Simulation summary

With r²SCAN+rVV10, we obtain for TaBiF8 (space group P21/m) a rigidity modulus of 15.1 GPa, an elastic modulus (E) of 39.2 GPa, a Poisson's ratio ν of 0.30, a density of 6.18 g/cc, a bulk modulus (K) of 31.2 GPa and a universal anisotropic index of 0.68.
With r²SCAN, we obtain for CsGaH2 (space group Pnma) a rigidity modulus of 10.5 GPa, an elastic modulus (E) of 25.8 GPa, a Poisson's ratio ν of 0.23, a density of 3.80 g/cc, a bulk modulus (K) of 14.8 GPa and a universal anisotropic index of 1.2.
With r²SCAN+rVV10, we obtain for Ba6P2N (space group P21/c) a rigidity modulus of 14.4 GPa, an elastic modulus (E) of 36.5 GPa, a Poisson's ratio ν of 0.26, a density of 4.70 g/cc, a bulk modulus (K) of 25.1 GPa and a universal anisotropic index of 0.74.
Calculations on YAu3Ga2 (space group C2/m) with r²SCAN yield a rigidity modulus of 32.2 GPa, an elastic modulus (E) of 87.8 GPa, a Poisson's ratio ν of 0.36, a density of 12 g/cc, a bulk modulus (K) of 107 GPa and a universal anisotropic index of 1.3.
With r²SCAN+rVV10, we obtain for C14H16N2S4 (space group C2/c) a rigidity modulus of 5.6 GPa, an elastic modulus (E) of 14.5 GPa, a Poisson's ratio ν of 0.30, a density of 1.54 g/cc, a bulk modulus (K) of 11.9 GPa and a universal anisotropic index of 2.2.
Calculations on Ni2TcNb5B6 (space group Cm) with r²SCAN yield a rigidity modulus of 175 GPa and an elastic modulus (E) of 434 GPa.
With r²SCAN, we obtain for AlFe2B2 (space group Cmmm) a rigidity modulus of 157 GPa and an elastic modulus (E) of 383 GPa. Experiment gives it a shear modulus of 107.7 GPa (298 K, mechanical resonance) and a Young's modulus of 264.5 GPa (298 K, mechanical resonance).
Calculations on Tc5Si3 (space group I4/mcm) with r²SCAN yield a rigidity modulus of 112 GPa and an elastic modulus (E) of 297 GPa.
With r²SCAN, we obtain for AlAu3Cu4 (space group Immm) a rigidity modulus of 43.8 GPa, an elastic modulus (E) of 120 GPa, a Poisson's ratio ν of 0.37, a density of 12.8 g/cc, a bulk modulus (K) of 156 GPa and a universal anisotropic index of 1.4.
With r²SCAN, we obtain for BeZnGe2N4 (space group I-4) a rigidity modulus of 124 GPa and an elastic modulus (E) of 308 GPa.
Calculations on LiTiV2N4 (space group Cmmm) with GGA-PBEsol yield a rigidity modulus of 194 GPa and an elastic modulus (E) of 468 GPa.
Calculations on Zn5Pt4Pd (space group P4/mmm) with r²SCAN yield a rigidity modulus of 70.4 GPa, an elastic modulus (E) of 188 GPa, a Poisson's ratio ν of 0.34, a density of 14.3 g/cc, a bulk modulus (K) of 190 GPa and a universal anisotropic index of 0.74.